| Crystal | Space group | Case | experiment | Theory | Result |
|---|---|---|---|---|---|
| Ca4Bi2O | I4/mmm | - | a = 4.719 Å | DFT-r2SCAN | a 4.736 Å; cell parameter along the c axis 16.51 Å; calculated density 5.330 g/cm^3; average nearest-neighbor distance 2.711 Å; d_min(Bi–first shell) 3.243 Å; longest Bi–X distance (X = first-shell neighbor) 3.370 Å |
| cubic praseodymium dihydride | Fm-3m | - | a = 5.518 Å | PBE+D3 | a 5.508 Å |
| orthorhombic BaO8SeV2 | Pnma | - | a = 13.929, b = 5.379, c = 8.985 Å (296 K, diffraction, on the paper's own axes) | SCAN | a 14.010 Å; unit-cell parameter b 5.357 Å; cell parameter along the c axis 8.979 Å |
| monoclinic yttrium chloride | C2/m | - | a = 6.92, b = 11.94, c = 6.44 Å (diffraction, on the paper's own axes) | vdW-DF2 | a 7.030 Å; unit-cell parameter b 12.058 Å; cell parameter along the c axis 6.460 Å; lattice parameter β 111.36 deg |
| monoclinic Mo3S4Te4W | Cm | - | - | r2SCAN+rVV10 | a 27.61 Å; unit-cell parameter b 3.360 Å; cell parameter along the c axis 5.794 Å |
| orthorhombic AsCdNa | Pnma | - | a = 7.576, b = 4.471, c = 8.044 Å (diffraction, on the paper's own axes) | DFT-r2SCAN | a 7.546 Å; unit-cell parameter b 4.465 Å; cell parameter along the c axis 8.068 Å |
| δ-Al3Pd2 | - | P = 1.5 GPa | Al3Pd2 (P-3m1) at ambient pressure: a = 4.21, c = 5.15 Å, density 6.132 g/cm³ (X-ray) | DFT-r2SCAN | a 4.196 Å; cell parameter along the c axis 5.159 Å; calculated density 6.202 g/cm^3; average nearest-neighbor distance 2.526 Å; d_min(Al–first shell) 2.519 Å; longest Al–X distance (X = first-shell neighbor) 3.035 Å |
| antifluorite magnesium silicide | - | - | a = 6.338 Å (cubic) | r2SCAN0 | a 6.324 Å |
| tetragonal zinc arsenide | P4_2/nmc | - | a = 8.32, c = 11.76 Å (Zn3P2 type) | DFT-HSE06 | a 8.398 Å; cell parameter along the c axis 11.916 Å |
| orthorhombic silver indium sulfide | Pmn2_1 | As incorporated on the S sublattice (As_S) (next to 1 Ag and 3 In), 1 out of 16 | - | DFT-r2SCAN | a 4.104 Å; unit-cell parameter b 8.329 Å; cell parameter along the c axis 5.855 Å; ⟨d_NN⟩ (dopant site, 4-fold coordination) 2.603 Å; ΔV_atom/V_atom 0.235 % |
| Sc2SbTe | R-3m | - | - | DFT-r2SCAN | a 4.165 Å; cell parameter along the c axis 20.49 Å; calculated density 5.492 g/cm^3; average nearest-neighbor distance 2.924 Å |
| orthorhombic CdHgSeTe | Pmm2 | +1% equibiaxial strain in (010) | - | DFT-r2SCAN | a 4.560 Å; unit-cell parameter b 4.476 Å; cell parameter along the c axis 6.393 Å; calculated density 6.611 g/cm^3; average nearest-neighbor distance 2.732 Å; d_min(Hg–first shell) 2.731 Å |